Calculations on NiRhAl₂ [#225] with DFT-PBEsol yield a formation energy of -0.82 eV/atom.

Calculations on Sc₅Ag₄Zn [#123] with r2SCAN+D3(BJ) (remark: doubtful: it includes the strain energy of another functional's geometry) yield a formation energy of -0.32 eV/atom.

Calculations on Ti6Mo3WRh2 [I4mm] with SG4 yield a formation energy of -0.33 eV/atom.

Calculations on a random alloy of Pt3In0.75Mn0.25 [Pm-3m] with DFT (r2SCAN) yield a formation energy of -0.44 eV/atom.

Calculations on SrMgF₄ [#14] with DFT (r2SCAN) yield a formation energy of -3.96 eV/atom.

With r2SCAN+rVV10, we obtain for Ba₅As₂O₂ [#69] a formation energy of -2.00 eV/atom.

Calculations on Sr3BaS4 [Pm-3m] with mBEEF yield a formation energy of -2.40 eV/atom.

With DFT (r2SCAN), we obtain for Y₂Cu₃Ga₅ [#115] a formation energy of -0.51 eV/atom.

With DFT (r2SCAN), we obtain for Sr₃TeO₆ [#148] a formation energy of -2.54 eV/atom.

With DFT (r2SCAN), we obtain for Ba₂Ta₂O₇ [#74] a formation energy of -3.25 eV/atom.

Calculations on C₁₀H₈Br₂F₂Sb₂Pt [#2] with HSE06+D3(BJ) (remark: doubtful: it includes the strain energy of another functional's geometry) yield a formation energy of 0.01 eV/atom.

With PET-MAD-S 1.6 (machine-learned potential), we obtain for TaNbAs₂P₂ [#2] a formation energy of -0.65 eV/atom.

With r2SCAN+SOC, we obtain for In3AlP2As2 [Pmm2] (remark: doubtful: it includes the strain energy of another functional's geometry) a formation energy of -0.44 eV/atom.

Calculations on NaCeCl₄ [#2] with r2SCAN+U yield a formation energy of -2.48 eV/atom.

Calculations on Rh₃BiH [#221] with DFT (r2SCAN) yield a formation energy of -0.09 eV/atom.

Calculations on Sc₈Fe₂Ga [#12] with DFT (r2SCAN) yield a formation energy of -0.05 eV/atom.

With DFT (LDA), we obtain for KYO₂ [#194] a formation energy of -3.09 eV/atom.

With r2SCAN+SOC, we obtain for Ta₂ZrC₃ [#129] a formation energy of -0.84 eV/atom.

Calculations on RuSe [#129] with r2SCAN+rVV10 yield a formation energy of -0.23 eV/atom.

With DFT-PBEsol, we obtain for LaRu₂AsP [#107] a formation energy of -0.94 eV/atom.

Calculations on Th₇Rh₃ [#186] with vdW-DF-cx yield a formation energy of -0.54 eV/atom. As measured, it has a formation enthalpy of -757.3 kJ/mol (hexagonal, 298 K).

Calculations on Sc₃TaMn₈ [#1] with DFT (r2SCAN) yield a formation energy of -0.07 eV/atom.

Calculations on U₄Zr₅C₉ [#12] with DFT (r2SCAN) yield a formation energy of -0.67 eV/atom.

Calculations on B2 YIr with DFT-PBE yield a formation energy of -0.79 eV/atom. In experiments on it, the formation enthalpy is -132 kJ/mol (powder, direct synthesis calorimetry at 1473 K).

With hybrid DFT (HSE06), we obtain for YSc₂N₃ [#164] a formation energy of -1.93 eV/atom.

With hybrid DFT (HSE06), we obtain for NbVW [I4mm] a formation energy of -0.01 eV/atom.

With r2SCAN+D3(BJ), we obtain for TaNbO₂I₆ [#8] a formation energy of -1.44 eV/atom.

Calculations on Cs₂CuH₃ [#194] with r2SCAN+rVV10 yield a formation energy of -0.18 eV/atom.

With revTPSS, we obtain for Sc6ZnSb2 [P-62m] a formation energy of -0.63 eV/atom.

With PET-OMat-S (machine-learned potential), we obtain for Ag₃AlGa₂Se₆ [#157] a formation energy of -0.37 eV/atom.

Calculations on Zr₂Ir [#62] with DFT (r2SCAN) yield a formation energy of -0.77 eV/atom.

With DFT (r2SCAN), we obtain for Sc₃Co₈Sn [#156] (non-spin-polarized) a formation energy of -0.05 eV/atom.